Calculated properties

* CaNiRuGe2 (I-4m2): r²SCAN, harmonic, at constant volume constant-volume heat capacity at 298 K (r2SCAN, harmonic approximation) 116.0 J/(mol K)
* Pd$_3$LuB (Pm$\bar{3}$m): PBEsol+DMFT Sommerfeld parameter γ 5.110 mJ/(mol K²)
* MnPb$_2$CsBr$_8$ (P$\bar{1}$): r²SCAN+U+rVV10 energy above hull (E$_{hull}$) 46 meV/atom, density of states at the Fermi level 0.17 per eV per atom, Sommerfeld constant without mass enhancement 4.8 mJ/(mol K²), D$_{calc}$ 5.21 g/cm3, spin-orbit-corrected formation energy per atom -1.119 eV per atom
* α-Ti (P63/mmc): PET-OMAD-S (machine-learned potential) lowest optical-branch frequency at the BZ center (negative for an imaginary mode) 135.9 cm⁻¹, mean coefficient of linear thermal expansion at T = 300 K 3.934 ppm/K, macroscopic Grüneisen parameter at 300 K 0.554, C$_P$(T = 300 K) 23.33 J/(mol K), standard entropy at 298.15 K 30.18 J/(mol K) [measured: linear thermal expansion coefficient 8.6 10⁻⁶/K (polycrystal, 298 K, CRC Handbook value), Grüneisen parameter 1.09 (zero-pressure value), heat capacity 25 J/(mol K) (at STP), standard entropy 30.5 J/(mol K) (from free-energy function at 298.15 K)]
* Pd2P (Fm-3m), (111) surface, 9.8 Å film: PBEsol+DMFT Sommerfeld parameter γ 2.832 mJ/(mol K²)
* Al$_3$BC (P6$_3$cm): r²SCAN, harmonic, at constant volume constant-volume heat capacity at 298 K (r2SCAN, harmonic approximation) 85.0 J/(mol K)
* NaBH4 (P42/nmc): r2SCAN vibrational contribution to the entropy at 50 K 6.0 J/(mol K), vibrational contribution to the entropy at 100 K 23.4 J/(mol K), vibrational contribution to the entropy at 200 K 57.0 J/(mol K), vibrational contribution to the entropy at 298 K 83.4 J/(mol K), vibrational contribution to the entropy at 600 K 141.6 J/(mol K), vibrational contribution to the entropy at 1000 K 197.4 J/(mol K) [measured: NaBH4 (Fm-3m): standard entropy 101.3 J/(mol K) (298 K)]
* Al4PAs2Sb (R3m): PET-OMAD-S (machine-learned potential) lowest optical-branch frequency at the BZ center (negative for an imaginary mode) 47.28 cm⁻¹, mean coefficient of linear thermal expansion at T = 300 K 4.752 ppm/K, macroscopic Grüneisen parameter at 300 K 0.601, C$_P$(T = 300 K) 176.80 J/(mol K), standard entropy at 298.15 K 221.52 J/(mol K)
* Au$_2$PdSr$_4$ (Cm): r2SCAN energy above hull (E$_{hull}$) 27 meV/atom, E$_{coh}$ 3.24 eV per atom, density of states at the Fermi level 0.56 per eV per atom, Sommerfeld constant without mass enhancement 9.17 mJ/(mol K²), D$_{calc}$ 6.19 g/cm3, spin-orbit-corrected formation energy per atom -0.648 eV per atom
* ScRb$_2$SbSe$_4$ (R$\bar{3}$m): r²SCAN, harmonic ratio of upper to lower edge energy of the lowest-energy phonon gap with the r2SCAN meta-GGA (taken as 1 if gapless) 1, r2SCAN zero-point vibrational energy 21.0 meV/atom, S$_{vib}$(298 K, r2SCAN) 345.6 J/(mol K)
* Rh$_3$Co$_3$Mo$_2$ (P$\bar{6}$m2): r2SCAN energy above hull (E$_{hull}$) 89 meV/atom, E$_{coh}$ 5.28 eV per atom, density of states at the Fermi level 0.63 per eV per atom, Sommerfeld constant without mass enhancement 11.76 mJ/(mol K²), D$_{calc}$ 10.79 g/cm3
* TaRhB2 (Pnma): r2SCAN energy above hull (E$_{hull}$) 113 meV/atom, E$_{coh}$ 7.00 eV per atom, density of states at the Fermi level 0.46 per eV per atom, Sommerfeld constant without mass enhancement 4.40 mJ/(mol K²), D$_{calc}$ 11.93 g/cm3, spin-orbit-corrected formation energy per atom -0.555 eV per atom
* MoSi3C4 (Pmm2), Pmm2 order: PBEsol+DMFT Sommerfeld parameter γ 8.720 mJ/(mol K²)
* antiperovskite InTi$_3$N: PBEsol+DMFT Sommerfeld parameter γ 14.590 mJ/(mol K²)
* GaNi$_{14}$V (P4/mmm): r2SCAN energy above hull (E$_{hull}$) 40 meV/atom, E$_{coh}$ 4.64 eV per atom, density of states at the Fermi level 1.07 per eV per atom, Sommerfeld constant without mass enhancement 40.3 mJ/(mol K²), D$_{calc}$ 9.09 g/cm3
* InCuNd (P$\bar{6}$2m): r2SCAN energy above hull (E$_{hull}$) 0.0 meV/atom, density of states at the Fermi level 0.58 per eV per atom, Sommerfeld constant without mass enhancement 4.11 mJ/(mol K²), D$_{calc}$ 7.96 g/cm3
* Au$_2$Pd$_6$Mg (C2/m): r2SCAN energy above hull (E$_{hull}$) 8 meV/atom, E$_{coh}$ 3.96 eV per atom, density of states at the Fermi level 0.83 per eV per atom, Sommerfeld constant without mass enhancement 17.55 mJ/(mol K²), D$_{calc}$ 12.51 g/cm3, spin-orbit-corrected formation energy per atom -0.283 eV per atom
* CoPtZn6 (Fmmm): r2SCAN energy above hull (E$_{hull}$) 93 meV/atom, E$_{coh}$ 2.57 eV per atom, density of states at the Fermi level 0.27 per eV per atom, Sommerfeld constant without mass enhancement 5.12 mJ/(mol K²), D$_{calc}$ 9.81 g/cm3, spin-orbit-corrected formation energy per atom -0.159 eV per atom
* TaHf$_3$N (Pmn2$_1$): r2SCAN energy above hull (E$_{hull}$) 93 meV/atom, E$_{coh}$ 7.12 eV per atom, density of states at the Fermi level 0.58 per eV per atom, Sommerfeld constant without mass enhancement 6.80 mJ/(mol K²), D$_{calc}$ 13.8 g/cm3, spin-orbit-corrected formation energy per atom -0.754 eV per atom
* AuCoLa$_2$ (Amm2): r2SCAN energy above hull (E$_{hull}$) 151 meV/atom, E$_{coh}$ 4.34 eV per atom, density of states at the Fermi level 0.63 per eV per atom, Sommerfeld constant without mass enhancement 5.96 mJ/(mol K²), D$_{calc}$ 8.89 g/cm3, spin-orbit-corrected formation energy per atom -0.348 eV per atom
* Al$_6$PdCa (P4/mmm): r2SCAN energy above hull (E$_{hull}$) 18 meV/atom, E$_{coh}$ 3.88 eV per atom, density of states at the Fermi level 0.28 per eV per atom, Sommerfeld constant without mass enhancement 5.20 mJ/(mol K²), D$_{calc}$ 3.32 g/cm3
* PtGa (Pnma): r²SCAN, harmonic, at constant volume constant-volume heat capacity at 298 K (r2SCAN, harmonic approximation) 47.8 J/(mol K)
* AcNaPo$_2$ (R$\bar{3}$m): r²SCAN+rVV10 vibrational contribution to the entropy at 50 K 47.6 J/(mol K), vibrational contribution to the entropy at 100 K 101.6 J/(mol K), vibrational contribution to the entropy at 200 K 166.4 J/(mol K), vibrational contribution to the entropy at 298 K 205.6 J/(mol K), vibrational contribution to the entropy at 600 K 274.8 J/(mol K), vibrational contribution to the entropy at 1000 K 325.6 J/(mol K)
* GaCuY$_2$ (P4/mmm): r2SCAN energy above hull (E$_{hull}$) 67 meV/atom, E$_{coh}$ 4.18 eV per atom, density of states at the Fermi level 0.71 per eV per atom, Sommerfeld constant without mass enhancement 6.72 mJ/(mol K²), D$_{calc}$ 5.88 g/cm3